According to r2SCAN+rVV10, beta-TiBr3 has a volume per atom of 28.2 Å³/atom. In the lab, TiBr3 (R-3) shows a volume of 28.21 Å³/atom (diffraction).
At the r²SCAN level, CaTiPt2Zn (I-4m2, no. 119) shows an interband contribution to ε2 at 0.5 eV of 67, an interband contribution to ε2 at 0.75 eV of 29, an interband contribution to ε2 at 1 eV of 28, an interband contribution to ε2 at 1.25 eV of 15, an interband contribution to ε2 at 1.5 eV of 16 and an interband contribution to ε2 at 2 eV of 16.
At the r2SCAN+rVV10 level, SrLa2Te4 (I-42d, no. 122) shows a per-axis rms displacement of Sr atoms from equilibrium at 298 K of 0.109 Å, a per-axis rms displacement of La atoms from equilibrium at 298 K of 0.099 Å and a per-axis rms displacement of Te atoms from equilibrium at 298 K of 0.099 Å.
At the r2SCAN with HSE06 band edges level, Si on Al's site in AlN (P42/mnm) (in the growth that favours it most) shows a formation energy at the VBM for charge state +1 of -2.94 eV, a formation energy at the VBM for charge state 0 of 2.18 eV and a formation energy at the VBM for charge state -1 of 7.42 eV.
At the PBE0 level, Ba2AuP (R3m, no. 160) shows a calculated energy gap of 1.92 eV.
According to GGA-PBEsol, SnFe3Ge2 (P6/mmm, no. 191) (remark: without LO-TO splitting) has an ω_max(Γ) of 314 1/cm.
According to r2SCAN+rVV10, the (010) C4H14MnN8O6 surface (P-1, no. 2) (O (out of HO) termination above H (out of HO) and H, from the bulk band edges) has a surface EA of 4.99 eV.
According to r2SCAN+U, Ca16AlMo15O48 (P-1, no. 2) (remark: the magnetic order is undecided) has a maximum magnetic moment on an individual atom of 1.11 μB and a saturation magnetic polarisation Js of 0.04 T.
According to r2SCAN with HSE06 band edges, a H_i center in Sr3WO6 (P2_1/c, no. 14) (in the growth that favours it most) (remark: further charges may be stable) has a formation energy at the VBM for charge state +1 of -2.12 eV, a formation energy at the VBM for charge state 0 of 1.43 eV and a formation energy at the VBM for charge state -1 of 6.30 eV.
At the EAM (force field) level, Ag8Al3 (C2/m, no. 12) shows a min. optical phonon freq. at Γ (imag. as negative) of 51.92 1/cm.
At the r²SCAN level, Hf2NbGa2 (P4/mbm) shows a shear modulus of 90.4 GPa, a Young modulus of 222 GPa, a Poisson's coefficient ν of 0.23, a D_calc of 10.7 g/cm3, a bulk modulus under hydrostatic loading of 135 GPa and a Ranganathan–Ostoja-Starzewski anisotropy index of 0.36.
According to r2SCAN + SOC, p-type transport in Sr5Sb3F (I4/mcm, no. 140) (remark: The undoped crystal's own electrons and holes change the coefficient by 10 μV/K or more up to 10¹⁸ per cm³ at 900 K, and the second set's often at heavier doping and lower temperature too. Those values hang on the gap, and on giving electrons and holes the same relaxation time. r2SCAN usually makes a gap too narrow. HSE06 gives these bands a gap of 0.99 eV) has a Seebeck coefficient α for a doping density of 1e+18/cm³ at 900 K of 380 μV K⁻¹, a Seebeck coefficient α for a doping density of 1e+19/cm³ at 900 K of 361 μV K⁻¹, a Seebeck coefficient α for a doping density of 1e+20/cm³ at 900 K of 188 μV K⁻¹ and a Seebeck coefficient α for a doping density of 1e+21/cm³ at 900 K of 65 μV K⁻¹.